Simulation summary

GaAg2In6 in P-3m1 | PET-MAD-S 1.6 (machine-learned potential) | single-crystal elastic constant C11 53.49 GPa | single-crystal elastic constant C12 61.10 GPa | single-crystal elastic constant C13 40.04 GPa | single-crystal elastic constant C33 52.64 GPa | single-crystal elastic constant C44 7.67 GPa
PbAuPdZr in F-43m | PET-OMat-S (machine-learned potential) (remark: doubtful: the cell is unstable against strain in DFT) | single-crystal elastic constant C11 90.07 GPa | single-crystal elastic constant C12 105.4 GPa | single-crystal elastic constant C44 31.91 GPa
VTlCs2Se4 in I-42m | PBEsol | single-crystal elastic constant C11 37.03 GPa | single-crystal elastic constant C12 5.79 GPa | single-crystal elastic constant C13 4.23 GPa | single-crystal elastic constant C33 55.11 GPa | single-crystal elastic constant C44 0.61 GPa
NiCu2O2 in P-3m1 | CHGNet 0.3.0 (machine-learned potential) (remark: doubtful: it relaxed to a cell whose proportions differ from the given one's by over 8%) | single-crystal elastic constant C11 169.6 GPa | single-crystal elastic constant C12 114.5 GPa | single-crystal elastic constant C13 127.3 GPa | single-crystal elastic constant C33 189.0 GPa | single-crystal elastic constant C44 -149.2 GPa
CBrN in I4mm | PET-MAD-S 1.6+D3(BJ) (machine-learned potential) | single-crystal elastic constant C11 4.97 GPa | single-crystal elastic constant C12 6.03 GPa | single-crystal elastic constant C13 1.04 GPa | single-crystal elastic constant C33 78.33 GPa | single-crystal elastic constant C44 -2.05 GPa
Cr3Si in Pm-3n | r²SCAN0 (remark: in the listed cell's axes, as a mean over any domains of the calculated R-3c structure) | single-crystal elastic constant C11 189 GPa | single-crystal elastic constant C12 68.1 GPa | single-crystal elastic constant C13 68.1 GPa | single-crystal elastic constant C33 189 GPa | single-crystal elastic constant C44 86.8 GPa | single-crystal elastic constant C66 86.8 GPa [experiment: C11 = 415.5 GPa (single crystal, ultrasonic wave speeds), C12 = 98.7 GPa, C44 = 128.7 GPa (single crystal, ultrasonic wave speeds)]
gupeiite (Fe3Si) | r²SCAN0 (remark: in the listed cell's axes, as a mean over any domains of the calculated R-3m structure) | single-crystal elastic constant C11 198 GPa | single-crystal elastic constant C12 112 GPa | single-crystal elastic constant C13 112 GPa | single-crystal elastic constant C33 198 GPa | single-crystal elastic constant C44 137 GPa | single-crystal elastic constant C66 137 GPa [experiment: C11 = 232 GPa (single crystal, 293 K, ultrasonic), C12 = 156 GPa (single crystal, 293 K, ultrasonic), C44 = 135 GPa (single crystal, 293 K, ultrasonic)]
ordered V6Al0.5Ga0.5N in R-3 | SevenNet-0 (machine-learned potential) | single-crystal elastic constant C11 222.5 GPa | single-crystal elastic constant C12 168.6 GPa | single-crystal elastic constant C13 123.3 GPa | single-crystal elastic constant C33 245.2 GPa | single-crystal elastic constant C44 -20.93 GPa | maximum zone-centre phonon frequency ω_max of the modelled cell 520.4 cm-1